Formula	Symmetry	Case	Functional	Remark	Result	observed
ordered Cd0.5Hg0.5S	P3m1, trigonal	-	GGA-PBEsol	-	lowest zone-center optical phonon frequency (negative if imaginary) 32.57 cm^-1	-
ordered Si0.5Ge0.5	Pmma, orthorhombic	-1.5% (001) biaxial strain, out-of-plane dimension fixed	r²SCAN	-	average nearest-neighbor distance ⟨dNN⟩ 2.361 Å; minimum first-shell distance around Si 2.345 Å; maximum first-shell Si–neighbour separation r_max 2.377 Å	-
In2 Mg1 S4	Imma, orthorhombic	-	HSE	-	calculated direct band gap 2.04 eV	-
Li2 Mn2 O3	I-4m2, tetragonal	-	r²SCAN	-	calculated band gap Eg 1.70 eV	-
Mn3 O9 Sr4	Cm, monoclinic	-	r²SCAN+U	-	largest atomic magnetic moment 4.11 μ_B; net magnetization 0.00 T; ferromagnetic stabilization energy relative to the lowest competing magnetic order -84 meV per magnetic atom	-
Br6 Cs1 In1 Mg2	P-6m2, hexagonal	-	r²SCAN	-	highest zone-centre vibrational wavenumber excluding the longitudinal-optical (LO) shift 332 cm^-1	-
As1 Rh1 Th1	P63mc, hexagonal	-	r²SCAN	-	density 10.87 g/cm3; cohesive energy of the solid 6.06 eV per atom; DOS(EF) 0.16 per eV per atom	-
Ga2 In1 P3	I-4m2, tetragonal	-	GGA-PBEsol	-	directionally averaged hole effective mass (harmonic mean) 0.180 m0	-
elpasolite-type K2LiFeF6	-	-	r²SCAN+U, at 300 K with vibrations	-	r2SCAN+U volume at 300 K including vibrational effects 13.19 Å^3/atom	-
SiCl2	Pnma	-	HSE	-	calculated band gap Eg 2.77 eV	-
B2 Pd1 Rh5 Sc2	P4/mmm, tetragonal	-	r²SCAN	-	volume per atom 13.8 Å^3/atom	-
Co6 Mn1	R-3, rhombohedral	-	r²SCAN	-	magnetic moment 2.04 μB per atom	-
As2 Mg3	I-42d, tetragonal	-	HSE	-	calculated band gap Eg 1.99 eV	As2 Mg3 (cubic, Ia-3): band gap = 2.6 eV
Ba1 Bi2 Mg1 Mn1	P4/nmm, tetragonal	-	r²SCAN	-	largest atomic magnetic moment 4.30 μ_B; net magnetization 0.00 T; ferromagnetic stabilization energy relative to the lowest competing magnetic order -243 meV per magnetic atom	-
Mn1 O6 Sb1 Sr2	I4/m, tetragonal	-	r²SCAN+U+rVV10	-	largest atomic magnetic moment 3.33 μ_B; net magnetization 0.38 T; ferromagnetic stabilization energy relative to the lowest competing magnetic order 8 meV per magnetic atom	-
Br6 Li2 Ti1	P-31m, trigonal	gap: HSE06, wavelength: 589, thickness: 500	r²SCAN+rVV10 with independent particles and HSE06's gap, where absorption reaches 1 per μm	-	optical absorption edge taken at α = 1 μm⁻¹ 2.62 eV	-
Au1 Cs1 Mn1 Se2	Cmme, orthorhombic	-	HSE	-	calculated band gap Eg 2.50 eV	-
Al1 Br3	C2/m, monoclinic	-	HSE	-	calculated direct band gap 4.89 eV	-
Cl1 F2 La1	Cmcm, orthorhombic	-	r²SCAN	-	magnetic moment 0.00 μB per atom	-
Cr2 F6 Rb1	P4mm, tetragonal	-	r²SCAN+U	-	density 3.68 g/cm3; energy above the lowest-energy combination of other phases 53 meV per atom	-
BeO	P42/mnm	+1% biaxial strain in the (001) plane	GGA-PBE	-	static dielectric constant 7.3	unstrained BeO (P63mc): static permittivity = 6.9 (ceramic, at 1 MHz)
Mo1 Te4 Zr1	P2/m, monoclinic	-	rVV10	-	volume per atom 28.3 Å^3/atom	-
Ac1 Cu1 Nb2 O7	P2/m, monoclinic	-	r²SCAN	-	density 6.02 g/cm3; energy above the lowest-energy combination of other phases 50 meV per atom; cohesive energy of the solid 6.44 eV per atom	-
Bi2 Mn1 Ni1 O6	R3, rhombohedral	-	r²SCAN+U	-	volume per atom 11.8 Å^3/atom	-
Fe1 O4 Os1	P2/c, monoclinic	-	r²SCAN+U	-	maximum altermagnetic spin splitting 0.00 eV; average altermagnetic spin splitting 0.000 eV	-
Cl2 Nb1 Se2	C2/m, monoclinic	-	r²SCAN	-	volume per atom 25.0 Å^3/atom	Cl2 Nb1 Se2 (P-1): volume = 23.68 Å³/atom (diffraction)
Co6 Fe3 Pr2 Si9	I4/mmm, tetragonal	-	GGA-PBEsol	4f moments left out; the magnetic order is undecided	magnetic moment 0.08 μB per atom	-
Al1 Fe1 La2 O6	Cmmm, orthorhombic	-	r²SCAN+U	-	largest atomic magnetic moment 3.89 μ_B; net magnetization 0.00 T; ferromagnetic stabilization energy relative to the lowest competing magnetic order -186 meV per magnetic atom	-
Mo3 Na4 O14 W1	P21, monoclinic	-	r²SCAN	-	volume per atom 12.3 Å^3/atom	-
cubic CdTe	-	ε_[110] = +1.2%, uniaxial	bond-order (force field)	-	energy relative to the unstrained structure 0.655 meV per atom; σ (uniaxial, tension positive) 0.509 GPa	-
elpasolite Cs2AgBiBr6	-	-	r²SCAN	-	ν (Hill average) 0.329; longitudinal acoustic velocity (polycrystalline average) 2.794 km s⁻¹; speed of sound (shear waves, polycrystal) 1.411 km s⁻¹; θD from the mean sound velocity 142.0 K	-
B20 TcSi	-	-	GGA-PBEsol	-	cell parameter a 4.728 Å; density 7.916 g/cm3; average nearest-neighbor distance ⟨dNN⟩ 2.380 Å	a = 4.755 Å, density = 7.848 g/cm³ (X-ray)